Computed values

r2SCAN, quasi-harmonic to first order, at constant pressure, with the electrons' part, if any gives GdB2 (P6/mmm) a r2SCAN isobaric heat capacity at room temperature of 57.3 J/(mol K). PBEsol+DMFT gives C14 TaCo₂ (uniaxial [11-20] strain of +4.5%) a Sommerfeld coefficient γ of 14.292 mJ/(mol K²). DFT (r2SCAN) gives chalcopyrite magnesium germanium phosphide (MgGeP2) a mean coefficient of linear thermal expansion at room temperature of 4.063 10⁻⁶/K, a Grüneisen parameter at room temperature of 0.536, a Cp at room temperature of 86.76 J/(mol K) and an entropy (298.15 K) of 100.52 J/(mol K). DFT (r2SCAN) predicts that Ba8Pd2In3 (C2/m) has a hull distance of 97 meV per atom, an energy of cohesion of 2.84 eV atom⁻¹, a density of states at the Fermi energy of 0.77 per eV per atom, a band value of the electronic specific heat coefficient of 23.5 mJ/(mol K²) and a D_calc of 5.12 g/cc. DFT (r2SCAN) gives tetragonal CaYZnIn (P4mm) a hull distance of 40 meV per atom, an energy of cohesion of 2.99 eV atom⁻¹, a density of states at the Fermi energy of 0.42 per eV per atom, a band value of the electronic specific heat coefficient of 4.00 mJ/(mol K²) and a D_calc of 5.06 g/cc. DFT (r2SCAN) gives orthorhombic GdPt (Pnma) a hull distance of 0.0 meV per atom, an energy of cohesion of 6.13 eV atom⁻¹, a density of states at the Fermi energy of 0.53 per eV per atom, a band value of the electronic specific heat coefficient of 2.50 mJ/(mol K²), a D_calc of 12.94 g/cc and a ΔEf with SOC of -1.246 eV atom⁻¹. Experiment gives it a formation enthalpy of -218.6 kJ/mol (powder, direct synthesis calorimetry). PET-OMAD-S (machine-learned potential) gives tetragonal LaRu₂As₂ (I4/mmm) a lowest zone-centre optic mode frequency (negative when imaginary) of 88.82 cm⁻¹, a mean coefficient of linear thermal expansion at room temperature of 17.11 10⁻⁶/K, a Grüneisen parameter at room temperature of 2.690, a Cp at room temperature of 122.35 J/(mol K) and an entropy (298.15 K) of 177.20 J/(mol K). DFT (r2SCAN) gives rhombohedral scandium aluminate (ScAlO₃) (R-3) a lowest zone-centre optic mode frequency (negative when imaginary) of 240.5 cm⁻¹, a mean coefficient of linear thermal expansion at room temperature of 5.642 10⁻⁶/K, a Grüneisen parameter at room temperature of 1.263, a Cp at room temperature of 88.55 J/(mol K) and an entropy (298.15 K) of 66.60 J/(mol K). In the lab, ScAlO3 (Pnma) shows a linear thermal expansion coefficient of 9 10⁻⁶/K (283 to 1373 K, high-temperature X-ray powder diffraction). PBEsol+DMFT predicts that tetragonal Sc₄Ru₃Fe (I4/mmm) has a Sommerfeld coefficient γ of 93.28 mJ/(mol K²). PET-OMAD-S (machine-learned potential) gives hexagonal Ir₇Ru (P-6m2) a mean coefficient of linear thermal expansion at room temperature of 7.783 10⁻⁶/K, a Grüneisen parameter at room temperature of 2.965, a Cp at room temperature of 194.40 J/(mol K) and an entropy (298.15 K) of 273.28 J/(mol K). DFT (r2SCAN) predicts that monoclinic Zn₆Ga₂Al (C2/m) has a hull distance of 73 meV per atom, an energy of cohesion of 1.94 eV atom⁻¹, a density of states at the Fermi energy of 0.25 per eV per atom, a band value of the electronic specific heat coefficient of 5.40 mJ/(mol K²) and a D_calc of 6.30 g/cc. r2SCAN+U predicts that triclinic MnCrO₃ (P-1) has a molar heat capacity at constant volume at 50 K of 5.5 J/(mol K), a molar heat capacity at constant volume at 100 K of 26.5 J/(mol K), a molar heat capacity at constant volume at 200 K of 68.0 J/(mol K), a molar heat capacity at constant volume at 298 K of 91.5 J/(mol K), a molar heat capacity at constant volume at 600 K of 114.5 J/(mol K) and a molar heat capacity at constant volume at 1000 K of 121.0 J/(mol K). r2SCAN+rVV10 gives melt-quenched amorphous Al₀.₄₆Zr₀.₃Si₀.₁₅Hf₀.₀₉O₁.₇₇ (remark: a learned potential made the glass) a vibrational entropy at room temperature of 1.89 k_B per atom and a zero-point energy of 83.6 meV per atom. DFT (r2SCAN) predicts that hexagonal Y₁₀RuIn₃ (P6₃/mmc) has a hull distance of 4 meV per atom, an energy of cohesion of 4.32 eV atom⁻¹, a density of states at the Fermi energy of 0.77 per eV per atom, a band value of the electronic specific heat coefficient of 25.3 mJ/(mol K²) and a D_calc of 5.48 g/cc. DFT (r2SCAN) predicts that monoclinic Ca₂P₂Se₆ (P2₁/c) has a molar heat capacity at constant volume at 50 K of 88 J/(mol K), a molar heat capacity at constant volume at 100 K of 158 J/(mol K), a molar heat capacity at constant volume at 200 K of 209 J/(mol K), a molar heat capacity at constant volume at 298 K of 228 J/(mol K), a molar heat capacity at constant volume at 600 K of 243 J/(mol K) and a molar heat capacity at constant volume at 1000 K of 247 J/(mol K). DFT (r2SCAN) predicts that orthorhombic TiTaNb (Fmm2) has a hull distance of 46 meV per atom, an energy of cohesion of 6.32 eV atom⁻¹, a density of states at the Fermi energy of 1.38 per eV per atom, a band value of the electronic specific heat coefficient of 9.78 mJ/(mol K²), a D_calc of 10.01 g/cc and a ΔEf with SOC of 0.040 eV atom⁻¹.